DFT results

formula & space group & case & method & remark & result & experiment \\
\hline
Y$_3$Se$_2$S$_2$ & C2/m & - & r²SCAN+rVV10 & - & volume-normalized absorption cross section of a small nanosphere in water (400–700 nm) 2.7 μm²/μm³; volume-normalized absorption cross section of a small nanosphere in water (700–1350 nm) 22 μm²/μm³ & - \\
Cu3Au-type InPt$_3$ & - & - & MS-B86bl & - & cell volume per atom 15.9 Å³/atom & volume = 15.86 Å³/atom (diffraction) \\
Mn$_2$ZnSiS$_5$ & Pmn2$_1$ & - & r²SCAN+rVV10 & - & cell volume per atom 19.9 Å³/atom & - \\
NbNaCsOF$_5$ & Pbcn & - & r²SCAN & - & 2p orbital population per F atom (occupied states) 5.6; occupied F 2p band center relative to the valence band maximum -2.13 eV & - \\
diamond-cubic germanium & Fd$\bar{3}$m & complex formed by a substitutional gallium dopant and a substitutional gallium dopant (GaGe–GaGe) & HSE06 & - & complex binding energy (Fermi level in the middle of the gap, isolated defects minus complex) -0.53 eV; complex binding energy (Fermi level at the conduction band minimum, isolated defects minus complex) -0.53 eV & - \\
tin(II) chloride fluoride & Pnma & - & r²SCAN+rVV10 & - & centroid of the Sn-projected phonon DOS 100 cm⁻¹; centroid of the Cl-projected phonon DOS 143 cm⁻¹; centroid of the F-projected phonon DOS 235 cm⁻¹ & - \\
AgNi$_4$La$_2$Si$_3$ & P$\bar{4}$m2 & - & r²SCAN & - & average QTAIM atomic volume of La 20.1 Å³; average QTAIM atomic volume of Ni 14.8 Å³; average QTAIM atomic volume of Ag 17.7 Å³; average QTAIM atomic volume of Si 16.8 Å³ & - \\
PdCsH$_2$ & Cmcm & - & r²SCAN & - & light transmittance τ$_v$ of a 10 nm layer 86 %; width of the hyperbolic region 1.54 eV; mean imaginary dielectric constant ε₂ due to interband transitions at wavelengths of 800 to 2500 nm 0.03 & - \\
Ta2Mo3 & P4/mmm & - & r²SCAN & - & elastic modulus c$_{11}$ 427 GPa; elastic modulus c$_{12}$ 161 GPa; elastic modulus c$_{13}$ 159 GPa; elastic modulus c$_{33}$ 423 GPa; elastic modulus c$_{44}$ 75.8 GPa; elastic modulus c$_{66}$ 75.8 GPa & - \\
Au$_2$PdTi$_2$ & Cmcm & - & r²SCAN & - & absolute value of the nuclear quadrupole coupling constant of palladium 70.6 MHz; Pd NQR frequency ν$_{NQR}$ (highest line) 20.6 MHz & - \\
orthorhombic silicon disulfide & Ibam & - & r²SCAN & - & formation enthalpy -0.76 eV/atom & formation enthalpy = -250 kJ/mol (298 K, thermochemical tables) \\
Hf2VB2 & P4/mbm & - & r²SCAN & metallic, and in good metals electrons carry most of the heat & bulk/shear modulus ratio 1.27; longitudinal sound velocity 5.96 km s⁻¹; transverse wave speed c$_T$ 3.69 km s⁻¹; Debye velocity 4.07 km s⁻¹; T$_{Debye}$ 513 K; minimal lattice thermal conductivity (k$_{min}$) 1.3 W m⁻¹ K⁻¹ & - \\
MoTe$_2$Se$_2$Br & P$\bar{1}$ & - & r²SCAN+rVV10 & - & calculated E$_g$^dir (with SOC) 1.27 eV & - \\
Sn$_6$Au$_4$K & Fddd & - & r²SCAN & - & mass per unit volume 9.41 g/cm^3; E$_{hull}$ (compound itself excluded from the hull) -14 meV per atom; cohesive energy per atom 3.31 eV/atom; Fermi-level density of states 0.29 per eV per atom & - \\
chalcopyrite BeGeN$_2$ & - & substitutional manganese impurity at the germanium site (MnGe), chemical potential limit: equilibrium with host decomposition phases & r²SCAN with HSE06 band edges & - & defect formation energy at the valence band maximum (q = 0) 1.71 eV; defect formation energy at the valence band maximum (q = -1) 4.18 eV; defect formation energy at the valence band maximum (q = -2) 7.44 eV & - \\
TeAsCl & P3m1 & sheet, 2 layers & r²SCAN+D3(BJ) & doubtful & VBM depth below vacuum 3.92 eV & - \\
non-crystalline As$_{40}$Te$_{34}$Se$_{26}$ & - & - & r²SCAN+rVV10 & a learned potential made the glass & electronic dielectric constant 12.6; static dielectric constant 19.6 & - \\
YGdCBr$_2$ & P3m1 & - & r²SCAN+rVV10 & - & E_above_hull 8 meV per atom; cohesive energy per atom 5.37 eV/atom; mass per unit volume 5.77 g/cm^3 & - \\
SrBa$_2$S$_3$ & P$\bar{3}$m1 & - & GW (G₀W₀@PBE) & - & calculated electronic band gap 3.63 eV & - \\
Bi$_3$Ag$_2$LiS$_6$ & C2/m & - & r²SCAN & - & average QTAIM atomic volume of Li 4.0 Å³; average QTAIM atomic volume of Ag 19.0 Å³; average QTAIM atomic volume of Bi 21.6 Å³; average QTAIM atomic volume of S 26.3 Å³ & - \\
strontium orthoarsenate & R$\bar{3}$m & hole-type charge carriers & HSE06+SOC & - & Seebeck coefficient α for a doping density of 1e+18/cm³ at 300 K 719 μV/K; Seebeck coefficient α for a doping density of 1e+19/cm³ at 300 K 521 μV/K; Seebeck coefficient α for a doping density of 1e+20/cm³ at 300 K 326 μV/K; Seebeck coefficient α for a doping density of 1e+21/cm³ at 300 K 152 μV/K & - \\
In$_4$BiAgS$_8$ & R3m & hole-type charge carriers & HSE06+SOC & - & Seebeck coefficient α for a doping density of 1e+18/cm³ at 300 K 668 μV/K; Seebeck coefficient α for a doping density of 1e+19/cm³ at 300 K 470 μV/K; Seebeck coefficient α for a doping density of 1e+20/cm³ at 300 K 271 μV/K; Seebeck coefficient α for a doping density of 1e+21/cm³ at 300 K 71 μV/K & - \\
BiLa$_4$AsSe$_2$ & P2/m & - & r²SCAN+rVV10 & - & width of the hyperbolic region 0.00 eV; mean imaginary dielectric constant ε₂ due to interband transitions at wavelengths of 800 to 2500 nm 3.9 & - \\
HgCd$_5$SeTe$_5$ & P3m1 & - & DD-RSH-CAM & - & calculated widest DOS gap near the Fermi level E$_F$ 1.122 eV; calculated HOMO-LUMO gap 1.122 eV & - \\
Sn$_7$ZnO$_8$ & R3 & - & r²SCAN+rVV10 & - & formation enthalpy -1.31 eV/atom & - \\
Rb2SiS3 & C2/m & - & r²SCAN+rVV10 & - & cell volume per atom 29.0 Å³/atom & volume = 29.48 Å³/atom (296 K, diffraction) \\
K3La2DyTe6 & C2/m & - & r²SCAN+rVV10 shifted to the HSE06 gap & 4f levels left out & calculated excess of the optical onset over the energy gap 0.65 eV; direct absorption onset at α = 10 μm⁻¹ 2.90 eV; direct optical absorption coefficient α at λ = 589 nm 0.00 per μm; ideal solar cell efficiency for a 0.5 μm thick absorber with direct absorption only 5.8 % & - \\
GaIn$_3$Sc$_4$Sr$_4$ & I4mm & uniaxially strained by -1% along [110] & PBEsol & - & cell volume per atom 30.1 Å³/atom & - \\
AuPd$_2$La & R$\bar{3}$m & - & r²SCAN & - & absolute value of the nuclear quadrupole coupling constant of palladium 221 MHz; Pd NQR frequency ν$_{NQR}$ (highest line) 66.3 MHz & - \\
ZnPt$_2$Mg & Cmmm & - & r²SCAN & - & interband imaginary permittivity ε″ at 3 eV 11; interband imaginary permittivity ε″ at 5 eV 6.1 & - \\
La6P3OS2 & C2/m & - & r²SCAN+rVV10 & - & partial DOS of La 5d states at E$_F$ per eV and La atom 0.51; partial DOS of La 4f states at E$_F$ per eV and La atom 0.092; partial DOS of P 3p states at E$_F$ per eV and P atom 0.075; partial DOS of O 2p states at E$_F$ per eV and O atom 0.049; partial DOS of S 3p states at E$_F$ per eV and S atom 0.054 & - \\
non-crystalline Hf$_{16.67}$Si$_{16.67}$O$_{66.67}$ & - & substitutional cerium impurity at the silicon site (CeSi), averaged over sites & HSE06 & this method failed its lab check; a learned potential made the glass; the carrier often lies away from the defect & (+1/0) charge transition level above the VBM 0.72 eV; (+1/0) charge transition level below the CBM 5.22 eV & - \\